Calculated properties

In the lab, Ru2LaP2 (I4/mmm) shows a Sommerfeld coefficient of 11.5 mJ/(mol K²) (by heat capacity, on single crystals).
Q: What does PBEsol with the coupling to phonons give for Ru₂LaP₂ (space group I4/mmm)?
A: The electronic heat capacity coefficient γel is 9.26 mJ/(mol K²).